First-principles data

r2SCAN predicts that monoclinic Ca1 Cu1 O5 Te1 (space group C2/c) has an E_f of -1.6 eV per atom. r2SCAN predicts that Hf6MnAl2 (space group P-62m) has an E_f of -0.2 eV per atom. r2SCAN+rVV10 predicts that orthorhombic Ga1 Li1 O2 (space group Pmc2₁) has an E_f of -2.2 eV per atom. r2SCAN predicts that orthorhombic As1 Rh1 Y2 (space group Amm2) has an E_f of -1.2 eV per atom. r2SCAN+rVV10 gives AgHgSbSe2 (space group P21/m) an E_f of -0.1 eV per atom. HSE06 predicts that trigonal Ca1 Sr2 Te3 (space group P-3m1) has an E_f of -1.9 eV per atom. r2SCAN gives tetragonal Nb5 Si4 W1 (space group P4/mmm) an E_f of -0.2 eV per atom. r2SCAN+rVV10 gives monoclinic C₁₀H₁₂N₄O (space group P2/c) an E_f of -0.1 eV per atom. SevenNet-l3i5 (machine-learned potential) predicts that ZrTi2O (space group Cmmm) has an E_f of -1.4 eV per atom. r2SCAN predicts that orthorhombic B4 Ca2 Co2 Rh3 (space group Fmmm) has an E_f of -0.5 eV per atom. HSE06 gives orthorhombic N4 Nb1 Ta2 V1 (space group Pmm2) an E_f of -1.3 eV per atom. r2SCAN predicts that trigonal Au1 Co3 Sn2 (space group P-3m1) has an E_f of 0.2 eV per atom. r2SCAN gives monoclinic Co1 In1 Se3 Ta1 (space group P2₁/m) an E_f of -0.6 eV per atom. r2SCAN predicts that trigonal Hf1 Mg1 N2 (space group P3m1) has an E_f of -1.6 eV per atom. r2SCAN-L gives AgCu6Ge (space group P-6m2) (remark: doubtful: it includes the strain energy of another functional's geometry) an E_f of 0.1 eV per atom. r2SCAN gives monoclinic Fe4 Hf1 Sb4 Ti3 (space group Pm) an E_f of -0.3 eV per atom. r2SCAN gives orthorhombic Cu3 La1 Zn2 (space group Cmcm) an E_f of -0.2 eV per atom. r2SCAN gives tetragonal Cd2 O1 Te1 (space group I-42d) an E_f of -0.8 eV per atom. r2SCAN gives Sr6Si5N2 (space group Pmmn) an E_f of -0.7 eV per atom. r2SCAN+rVV10 predicts that monoclinic As1 Bi1 Ca2 Zn1 (space group P2₁/m) has an E_f of -0.9 eV per atom. r2SCAN gives monoclinic Pt2 Si1 Sn1 Ti2 (space group Pm) an E_f of -1.0 eV per atom. RPA@r2SCAN gives MoPt2-type VPt2 (space group Immm) an E_f of -0.6 eV per atom. As measured, VPt2 (Immm) has a formation enthalpy of -111.6 kJ/mol, or -0.3856 eV/atom (direct synthesis calorimetry at 1473 K). r2SCAN+rVV10 gives orthorhombic Ba1 N6 Pa1 W2 (space group Cmcm) an E_f of -1.2 eV per atom. r2SCAN gives monoclinic Rh3 Si2 Zr1 (space group C2/m) an E_f of -1.0 eV per atom.